Calculated properties

According to DFT-r2SCAN, Sr2MnPt3Sb4 [No. 115] has a site moments (Mn) of 4.08 μB.

At the DFT-HSE06 level, anti-ThCr2Si2-type La2BiO2 (-0.8% biaxial strain parallel to (001)) shows a volume of 23.3 Å³/atom.

At the r2SCAN shifted to the HSE06 gap level, CaScIO6 [No. 163] shows a refractive index at long wavelengths of 1.83, an electronic permittivity of 3.34, a refractive index at 589 nm of 1.86, a birefringence at long wavelengths of 0.087, a birefringence at 589 nm of 0.094 and a Abbe number of 43.

At the MACE-MPA-0 (machine-learned potential) level, HfNi4Cu [No. 216] shows a volume of 12.7 Å³/atom.

At the r2SCAN+rVV10 level, Ba2RhCu2 [No. 166] shows a field gradient Vzz (Ba) of -8.08 ×10²¹ V/m², a field gradient's asymmetry (Ba) of 0.00, a quadrupole coupling size (Ba) of 46.1 MHz, a highest NQR line (Ba) of 23.0 MHz, a field gradient Vzz (Rh) of 7.09 ×10²¹ V/m² and a field gradient's asymmetry (Rh) of 0.00.

At the DFT-r2SCAN level, Hf2AuC [Cmcm] shows a states at the Fermi level per eV per atom of its element (Hf 5d) of 0.73, a states at the Fermi level per eV per atom of its element (Au 5d) of 0.090 and a states at the Fermi level per eV per atom of its element (C 2p) of 0.11.

At the DFT-r2SCAN level, BaHfS3 [Pnma] shows an elastic constant (C11) of 65.0 GPa, an elastic constant (C12) of 34.3 GPa, an elastic constant (C13) of 46.4 GPa, an elastic constant (C22) of 125 GPa, an elastic constant (C23) of 29.5 GPa and an elastic constant (C33) of 95.4 GPa.

At the DFT-r2SCAN level, Y2AgIn3 [P3m1] shows an interband ε2 (0.5 eV) of 7.1, an interband ε2 (0.75 eV) of 13, an interband ε2 (1 eV) of 25, an interband ε2 (1.25 eV) of 32, an interband ε2 (1.5 eV) of 27 and an interband ε2 (2 eV) of 26.

At the HISS level, V3As [No. 223] (lattice parameters set to V3P values) shows a lowest optical phonon at the zone centre (negative if imaginary) of 119.6 cm⁻¹.

According to r2SCAN+U, V7Sb3O24 [No. 1] has an elastic constant (C11) of 76.2 GPa, an elastic constant (C12) of 0.4 GPa, an elastic constant (C13) of 22.5 GPa, an elastic constant (C22) of 76.0 GPa, an elastic constant (C23) of 24.6 GPa and an elastic constant (C33) of 56.1 GPa.

According to r2SCAN+rVV10, Sr2SnBi4 [No. 139] has a reflectance (450 nm) of 65 %, a reflectance (550 nm) of 76 %, a reflectance (633 nm) of 79 % and a reflectance (650 nm) of 79 %.

According to DFT-r2SCAN, Cu2GaBTe4 [No. 82] (uniaxial strain ε = +1% along [100]) has a lowest optical phonon at the zone centre (negative if imaginary) of 62.68 cm⁻¹.

According to HSE06+SOC, electrons in CaIn2 [P63/mmc] has a Seebeck coefficient at 600 K (doping 1e+18 per cm³) of -24 μV/K, a Seebeck coefficient at 600 K (doping 1e+19 per cm³) of -24 μV/K, a Seebeck coefficient at 600 K (doping 1e+20 per cm³) of -26 μV/K and a Seebeck coefficient at 600 K (doping 1e+21 per cm³) of -35 μV/K.

According to r2SCAN+U, Mn2Pd3O8 [No. 12] has a computed least direct gap of 1.23 eV.

According to DFT-r2SCAN, scandium aluminate perovskite [No. 62] has a mean linear thermal expansion at 300 K of 7.2 ppm/K, a mean linear thermal expansion from 300 to 1000 K of 9.1 ppm/K, a fully quasi harmonic thermal expansion at 300 K of 7.4 ppm/K, a mean Gruneisen parameter at 300 K of 1.52, a thermal pressure at 300 K of 4.7 MPa/K and a zero point swelling of 0.90 % of volume. In experiments on it, the linear thermal expansion coefficient is 9 10⁻⁶/K (283 to 1373 K, high-temperature X-ray powder diffraction).

According to r2SCAN shifted to the HSE06 gap+SOC, SrCa2Po3 [Immm] has a computed onset above band gap of 0.45 eV, an onset of direct absorption at 10 per μm of 2.33 eV, a direct absorption at 589 nm of 3.1 per μm and an efficiency of an ideal solar cell 0.5 μm thick by direct absorption of 19.2 %.

At the DFT-HSE06 level, Pd9AgBi2 [No. 123] (2 GPa) shows a computed band gap of 0.00 eV.

According to DFT-r2SCAN, GaAl2As3 [No. 9] has a largest longitudinal e of 0.14 C/m², a largest longitudinal d of 1.2 pC/N, a largest shear d of 2.1 pC/N, a size of hydrostatic d of 0.0 pC/N, a largest longitudinal g of 12.0 mV m/N and a largest thickness coupling k2 of 0.1 %.

At the DFT-r2SCAN level, K2Cd2O3 [P21/c] shows an elastic constant (C44) of 19.2 GPa, an elastic constant (C55) of 14.2 GPa, an elastic constant (C66) of 18.9 GPa, an elastic constant (C15) of 1.5 GPa, an elastic constant (C25) of -4.5 GPa and an elastic constant (C35) of 3.7 GPa.

According to HSE06+SOC, the Mg0.1875Cd0.125Zn0.6875O/ZnO heterojunction on a (10−10) ZnO substrate (remark: this method failed a lab check: barrier for holes) has a hole barrier from the first layer into the second of -0.136 eV.

According to DFT-r2SCAN, BaZn3P3 [Pm-3n] has a nearest neighbours (Zn–P) of 2.37 Å and a nearest neighbours (Ba–Zn) of 3.74 Å.

At the DFT-r2SCAN level, RbPaIrO6 [Imma] shows an energy above hull of 68 meV/atom, a cohesive energy of 5.60 eV/atom, a density of 6.45 g/cm³ and a formation energy with spin-orbit coupling of -2.146 eV/atom.

At the DFT-r2SCAN level, Nb2FeCo [Fm-3m] shows a largest atomic moment of 1.89 μB, a magnetisation of 0.60 T, a size of the spin polarisation at Fermi level of 67 % and a lead of parallel spins over the best other order of 20 meV per magnetic atom.

At the DFT-PBEsol level, UPtSn [No. 189] (uniaxial strain ε = +1.5% along [1-100]) (remark: doubtful) shows a shortest distance from Sn to its first shell of neighbours of 2.763 Å and a longest distance from Sn to its first shell of neighbours of 2.800 Å.

At the r2SCAN with HSE06 band edges level, a VSn2/AlGaN2(10-10) Schottky contact (remark: this method failed its lab check) shows an electron barrier of 2.20 eV and a hole barrier of 1.99 eV.

According to PET-OMat-S (machine-learned potential), NiIr2Si2 [No. 164] (remark: without LO-TO splitting) has a top optical phonon of 377 cm-1.

At the r2SCAN+rVV10 level, AgScSnSe4 [Imma] shows a rms displacement at 298 K (Ag, a) of 0.171 Å, a rms displacement at 298 K (Ag, b) of 0.129 Å, a rms displacement at 298 K (Ag, c) of 0.141 Å, a rms displacement at 298 K (Sc, a) of 0.126 Å, a rms displacement at 298 K (Sc, b) of 0.127 Å and a rms displacement at 298 K (Sc, c) of 0.133 Å.

According to DFT-r2SCAN, Ta5Al [No. 65] (uniaxial strain ε = +0.75% along [010]) has a volume of 17.7 Å³/atom.

According to DFT-r2SCAN, V2NiPd [P4/mmm] has a net moment of 0.00 μB/atom.

According to DFT-r2SCAN, Bi2ScInO6 [No. 146] has a shear modulus of 36.6 GPa, a Young's modulus of 96.2 GPa, a Poisson ratio of 0.32, a density of 7.91 g/cm³, a hydrostatic bulk modulus of 82.5 GPa and a universal anisotropy index of 1.8.

At the Boltzmann equation in r2SCAN+rVV10, with Mg's mass set to 40.1 level, MgZn2P2 [P-3m1] (temperature: 300, mass of: Mg, mass: 40.1) shows a mean lattice thermal conductivity at 300 K by the Boltzmann equation in r2SCAN, with one element's mass changed of 3.79 W/(m K), a lattice thermal conductivity in its best direction at 300 K by the Boltzmann equation in r2SCAN, with one element's mass changed of 4.20 W/(m K), a lattice thermal conductivity in its worst direction at 300 K by the Boltzmann equation in r2SCAN, with one element's mass changed of 2.97 W/(m K), a ratio of the best direction's lattice thermal conductivity to the worst's at 300 K by the Boltzmann equation in r2SCAN, with one element's mass changed of 1.41, a mean lattice thermal conductivity with one isotope of each element at 300 K by the Boltzmann equation in r2SCAN, with one element's mass changed of 3.87 W/(m K) and a mean width of the phonons, as a share of their frequency, at 300 K by the Boltzmann equation in r2SCAN, with one element's mass changed of 3.80 %.

At the DFT-r2SCAN level, α-quartz silicon dioxide [No. 154] ([1-100]–[0001] shear strain: +4.5%) (remark: without LO-TO splitting) shows a top optical phonon of 1178 cm-1. Experiment gives unstrained SiO2 (P3221) a highest zone-centre phonon of 1157 cm⁻¹ (1.5 K, infrared reflectivity fit).